DFT results

CoHfGe [P-62m]; PBEsol+DMFT; electronic heat capacity coefficient γ 9.510 mJ/(mol K²)
TiSi [Cmcm]; PBEsol+DMFT; electronic heat capacity coefficient γ 1.820 mJ/(mol K²)
RhZrHf2 [P4/mmm]; PBEsol+DMFT; electronic heat capacity coefficient γ 9.012 mJ/(mol K²)
SnIn3Rh2 [Fmm2]; PBEsol+DMFT; electronic heat capacity coefficient γ 6.174 mJ/(mol K²)
Ni2RhTa [P4/mmm]; PBEsol+DMFT; electronic heat capacity coefficient γ 1.976 mJ/(mol K²)
BiNiIn [F-43m]; PBEsol+DMFT; electronic heat capacity coefficient γ 3.486 mJ/(mol K²)
CoFe3N4 [Fmm2]; PBEsol+DMFT; electronic heat capacity coefficient γ 15.888 mJ/(mol K²)
Pt5Mo3 [Cmmm]; PBEsol+DMFT; electronic heat capacity coefficient γ 22.752 mJ/(mol K²)
PtCoNi2Al4 [Amm2]; PBEsol+DMFT; electronic heat capacity coefficient γ 11.672 mJ/(mol K²)
AgCuS3 [C2]; PBEsol+DMFT; electronic heat capacity coefficient γ 7.055 mJ/(mol K²)
D019 MoCo3 [P6_3/mmc]; PBEsol+DMFT; electronic heat capacity coefficient γ 16.508 mJ/(mol K²)
PtMo [P2_1/m]; PBEsol+DMFT; electronic heat capacity coefficient γ 4.684 mJ/(mol K²)
Fe4NbZr [F-43m]; PBEsol+DMFT; electronic heat capacity coefficient γ 45.786 mJ/(mol K²)
PdCoIr2Si2 [P3m1]; PBEsol+DMFT; electronic heat capacity coefficient γ 26.802 mJ/(mol K²)
Co2B [Fddd]; PBEsol+DMFT; electronic heat capacity coefficient γ 25.674 mJ/(mol K²) [experiment: Co2B (I4/mcm): Sommerfeld coefficient 13.401 mJ/(mol K²)]
LuCu2O4 [I41/a]; PBEsol+DMFT; electronic heat capacity coefficient γ 21.140 mJ/(mol K²)
Ti2W3 [R-3m]; PBEsol+DMFT; electronic heat capacity coefficient γ 14.710 mJ/(mol K²)
Cr2FeAl [Pmmm], -1.2% biaxial strain in the (001) plane; PBEsol+DMFT; electronic heat capacity coefficient γ 15.024 mJ/(mol K²)
kotulskite (PdTe) [P6_3/mmc]; PBEsol+DMFT; electronic heat capacity coefficient γ 2.736 mJ/(mol K²) [experiment: Sommerfeld coefficient 6.3 mJ/(mol K²) (below 10 K, from the heat capacity, on a polycrystal)]
Al2MnGe [Cmcm]; PBEsol+DMFT; electronic heat capacity coefficient γ 10.304 mJ/(mol K²)
NiPt2Co2 [Imm2]; PBEsol+DMFT; electronic heat capacity coefficient γ 84.00 mJ/(mol K²)
Pb2WTiO6 [C2/m]; PBEsol+DMFT; electronic heat capacity coefficient γ 10.68 mJ/(mol K²)
Zn3Co6Si2Ge [Cmmm]; PBEsol+DMFT; electronic heat capacity coefficient γ 26.78 mJ/(mol K²)
ZnNi5 [Cmmm], +1.5% uniaxial strain along [100]; PBEsol+DMFT; electronic heat capacity coefficient γ 65.46 mJ/(mol K²)
V3HfCN2 [Imm2], on the lattice of HfNb3CN2; PBEsol+DMFT; electronic heat capacity coefficient γ 24.738 mJ/(mol K²)
CdNi2Pd [P4/mmm]; PBEsol+DMFT; electronic heat capacity coefficient γ 51.32 mJ/(mol K²)
Sn2Ti6O [Fm-3m], (1 1 1) surface plane, 4.8 Å film; PBEsol+DMFT; electronic heat capacity coefficient γ 32.256 mJ/(mol K²)
Nb2B3 [Cmcm]; PBEsol+DMFT; electronic heat capacity coefficient γ 3.500 mJ/(mol K²)
RhLa2CaS5O [P1]; PBEsol+DMFT; electronic heat capacity coefficient γ 3.60 mJ/(mol K²)
Pt2NiIr2 [R-3m]; PBEsol+DMFT; electronic heat capacity coefficient γ 17.790 mJ/(mol K²)
ZnAgCu5O8 [Immm]; PBEsol+DMFT; electronic heat capacity coefficient γ 58.52 mJ/(mol K²)
Nb2N [I4_1/amd]; PBEsol+DMFT; electronic heat capacity coefficient γ 3.879 mJ/(mol K²)